## tetragonal V₂LaSi₂C [#123]
HSE06 results
lowest zone-centre optic mode frequency (negative when imaginary): 161.3 cm-1

## rhombohedral ZnLaPO [#166]
r2SCAN results
lowest zone-centre optic mode frequency (negative when imaginary): 73.20 cm-1
directionally averaged lattice thermal conductivity κL at 300 K: 9.167 W/m-K
in-plane (⊥ c) lattice thermal conductivity at 300 K: 10.63 W/m-K
κL along the c axis at 300 K: 6.247 W/m-K
average lattice thermal conductivity of the isotopically pure crystal at 300 K: 9.351 W/m-K

## trigonal Y₂S₃ [#164]
PBEsol results
lowest zone-centre optic mode frequency (negative when imaginary): 91.05 cm-1

## Al4N3P [P3m1], at 9 GPa
MACE-MPA-0 (machine-learned potential) results
lowest zone-centre optic mode frequency (negative when imaginary): 91.44 cm-1

## tetragonal Li₅YF₈ [#119], using the LaLi₅F₈ cell parameters
r2SCAN results
lowest zone-centre optic mode frequency (negative when imaginary): -69.43 cm-1

## trigonal SnPbK₂Sb₂ [#156], using the K₂PbSnAs₂ cell parameters
PBEsol results
lowest zone-centre optic mode frequency (negative when imaginary): 37.59 cm-1

## Cu2ZnGeSe3Te [Cm]
r2SCAN results
lowest zone-centre optic mode frequency (negative when imaginary): 59.70 cm-1

## ScPd4ZnGa2 [P4/mmm]
PBEsol results
lowest zone-centre optic mode frequency (negative when imaginary): 70.95 cm-1

## cubic TaHfF₆ [#225]
HSE06 results
remark: doubtful: a missing or small moment may come from starting with too little spin, or none
lowest zone-centre optic mode frequency (negative when imaginary): -1156 cm-1

## CdI2-type SiS₂
r2SCAN+D3(BJ) results
lowest zone-centre optic mode frequency (negative when imaginary): 241.8 cm-1

## orthorhombic Al₂SrTe₂Se₂ [#30]
r2SCAN results
lowest zone-centre optic mode frequency (negative when imaginary): 40.63 cm-1
mean high-frequency relative permittivity: 5.572
direction-averaged n(0): 2.361

## tetragonal Pd₂NiTi [#123]
HSE06 results
lowest zone-centre optic mode frequency (negative when imaginary): 124.1 cm-1

## ZrCoNiZn [F-43m], -0.5% uniaxial strain along [111]
HSE06 results
lowest zone-centre optic mode frequency (negative when imaginary): 166.3 cm-1

## rhombohedral UNaS₄ [#166]
SevenNet-l3i5 (machine-learned potential) results
lowest zone-centre optic mode frequency (negative when imaginary): 60.47 cm-1

## Ga2AlSb3 [I-4m2], +2.4% uniaxial strain along [100]
PBEsol results
lowest zone-centre optic mode frequency (negative when imaginary): 49.52 cm-1
directionally averaged lattice thermal conductivity κL at 300 K: 29.22 W/m-K
in-plane (⊥ c) lattice thermal conductivity at 300 K: 30.58 W/m-K
average lattice thermal conductivity of the isotopically pure crystal at 300 K: 29.81 W/m-K

## Mo2Ru3Ni [P-6m2], +6.75% shear strain between [11-20] and [1-100]
PBEsol results
lowest zone-centre optic mode frequency (negative when imaginary): 66.03 cm-1

## Cu4TiSe4 [I-42m]
PET-OMat-S (machine-learned potential) results
lowest zone-centre optic mode frequency (negative when imaginary): 59.69 cm-1
directionally averaged lattice thermal conductivity κL at 300 K: 2.095 W/m-K
in-plane (⊥ c) lattice thermal conductivity at 300 K: 2.230 W/m-K
κL along the c axis at 300 K: 1.826 W/m-K
average lattice thermal conductivity of the isotopically pure crystal at 300 K: 2.102 W/m-K

## cubic Fe₃Si [#225], -2.4% uniaxial deformation along [001], cell otherwise fixed
PBEsol results
lowest zone-centre optic mode frequency (negative when imaginary): 274.9 cm-1

## monoclinic Al₂SSeTe [#8]
r2SCAN results
lowest zone-centre optic mode frequency (negative when imaginary): 59.35 cm-1
directionally averaged lattice thermal conductivity κL at 300 K: 8.834 W/m-K
average lattice thermal conductivity of the isotopically pure crystal at 300 K: 9.236 W/m-K

## orthorhombic CrB₄ [#71], -0.8% strain applied along the [100] axis
r2SCAN results
lowest zone-centre optic mode frequency (negative when imaginary): 384.7 cm-1

## B5N4As [I-4]
PBEsol results
lowest zone-centre optic mode frequency (negative when imaginary): 373.5 cm-1
mean high-frequency relative permittivity: 6.098
αV/3 (300 K): 2.835 10⁻⁶/K
linear thermal expansion coefficient perpendicular to the c axis at 300 K: 2.876 10⁻⁶/K
linear thermal expansion coefficient parallel to the c axis at 300 K: 2.755 10⁻⁶/K
average Grüneisen parameter at 300 K: 0.965

## tetragonal Sn₃Ni₄Ti [#139]
MACE-MPA-0 (machine-learned potential) results
lowest zone-centre optic mode frequency (negative when imaginary): -76.67 cm-1

## cubic Li₂O [#225], under biaxial strain of +1.6% in the (110) plane
AM05 results
lowest zone-centre optic mode frequency (negative when imaginary): 391.6 cm-1
mean high-frequency relative permittivity: 2.889
direction-averaged n(0): 1.700
lab value: unstrained Li2O (Fm-3m): electronic permittivity = 2.68 (infrared reflectivity), refractive index = 1.64 (at 590 nm)

## trigonal Zr₂NbSiC₄ [#156]
PBEsol results
lowest zone-centre optic mode frequency (negative when imaginary): 54.83 cm-1

## cubic CdO [#225], under biaxial strain of +0.8% in the (001) plane
PET-OMAD-S (machine-learned potential) results
lowest zone-centre optic mode frequency (negative when imaginary): 240.9 cm-1

## alpha-PbO₂ [#60], -0.5% strain applied along the [100] axis
PET-OMAD-S+D3(BJ) (machine-learned potential) results
lowest zone-centre optic mode frequency (negative when imaginary): 69.31 cm-1

## trigonal NbTa₄VC₆ [#156]
PET-MAD-S 1.6 (machine-learned potential) results
lowest zone-centre optic mode frequency (negative when imaginary): 68.10 cm-1

## orthorhombic NiIrW₂ [#25], -3% strain applied along the [100] axis
PET-OMat-S (machine-learned potential) results
lowest zone-centre optic mode frequency (negative when imaginary): 86.76 cm-1

## orthorhombic In₃SbTe₂ [#71]
PBEsol results
lowest zone-centre optic mode frequency (negative when imaginary): 42.78 cm-1

## trigonal Hg₄Zn₂Se₅Te [#156], under biaxial strain of +1% in the (10-10) plane
r2SCAN results
lowest zone-centre optic mode frequency (negative when imaginary): 17.00 cm-1

## Ga4AlP4Sb [Imm2], -3% biaxial strain in the (001) plane, other dimensions held
PBEsol results
lowest zone-centre optic mode frequency (negative when imaginary): 46.79 cm-1

## hexagonal CaNaAt₃ [#194], under 3 GPa pressure
PBEsol results
lowest zone-centre optic mode frequency (negative when imaginary): -73.01 cm-1
mean high-frequency relative permittivity: 5.024
direction-averaged n(0): 2.241
Δn (ne − no): -0.105